DFT results

According to r²SCAN, Hf₄As₃P (P3̄m1) has a calculated band gap of 0.00 eV.
According to PBE0, InNaI₄ (I4̄) has a calculated band gap of 4.58 eV.
At the r²SCAN level, ZrNi9Zn2 (R-3m) shows a calculated band gap of 0.00 eV.
According to rVV10, HfSnPtSe6 (R3) (at 1.5 GPa) (remark: doubtful: the gap is so narrow that the bands may be crossed or inverted) has a calculated band gap of 0.09 eV.
According to r2SCAN+U+rVV10, TiHg₂CsI₈ (P1̄) has a calculated band gap of 1.69 eV.
At the r²SCAN level, ZnRhNb (P6̄2m) shows a calculated band gap of 0.00 eV.
At the GGA-PBEsol level, Nb3GaN (Cmcm) (+1.6% biaxial strain in the (001) plane, other dimensions held) shows a calculated band gap of 0.00 eV.
According to r2SCAN+rVV10, Co₄IrMn (F4̄3m) has a calculated band gap of 0.00 eV.
At the revTPSS level, Ga₂La (P6/mmm) shows a calculated band gap of 0.00 eV. In the lab, Ga2La (P6/mmm) shows a band gap of 0 eV (a metal, no gap).
According to r2SCAN+U, Lu2NiO5 (Cmcm) has a calculated band gap of 1.13 eV.
According to DD-r2SCANH, LiBO2 (I-42d) has a calculated band gap of 11.43 eV. In the lab, LiBO2 (P21/c) shows an optical gap of 7.56 eV (vacuum-UV transmission cutoff).
At the HSE level, Rb3ScF6 (Fm-3m) shows a calculated band gap of 8.19 eV.